## Mo(OH)3 (No. 2)
r²SCAN+rVV10 results
average volume per atom: 8.2 Å³ per atom

## Sr3CaB8O16 (No. 2)
r2SCAN results
average volume per atom: 11.1 Å³ per atom

## Hf2Re (I4/mmm)
PBEsol results
average volume per atom: 18.6 Å³ per atom

## Ni3RhAl4 (No. 229)
PBE results
average volume per atom: 12.6 Å³ per atom

## HfZrSiI2 (No. 156)
r²SCAN+rVV10 results
average volume per atom: 26.9 Å³ per atom

## KPd3Si (No. 221)
r²SCAN+rVV10 results
average volume per atom: 19.7 Å³ per atom

## Mn3Ni4Cu2Al3 (No. 71)
r2SCAN results
average volume per atom: 12.3 Å³ per atom

## C15 SrPd2
LDA results
average volume per atom: 19.0 Å³ per atom
experiment: volume = 19.77 Å³/atom (diffraction)

## Li3Au (No. 225)
SCAN results
average volume per atom: 14.8 Å³ per atom
experiment: volume = 15.64 Å³/atom (diffraction)

## SrFeO2F (P4/mmm)
r²SCAN+U results
average volume per atom: 12.4 Å³ per atom

## Eu3(PO4)2 (No. 166)
PBE results
average volume per atom: 30.0 Å³ per atom

## TaInS2 (No. 187)
PBEsol results
average volume per atom: 20.2 Å³ per atom